First-principles data

Formula & Space group & expt. & Theory & Remark & Theoretical band gap [eV] \\
\hline
cesium rubidium palladium germanide CsRbPdGe$_2$ & P$\bar{6}$m2 & - & OFR2 & - & 0.40 \\
barium selenide BaSe & Immm & BaSe (Fm-3m): band gap 3.58 eV & hybrid DFT (HSE06) & - & 2.30 \\
huntite-type TbGa$_3$(BO$_3$)$_4$ & - & - & hybrid DFT (HSE06) & 4f levels left out & 6.74 \\
hafnium titanium oxide Hf$_2$TiO$_6$ & Pbcn & - & G0W0 with spin-orbit coupling & - & 5.42 \\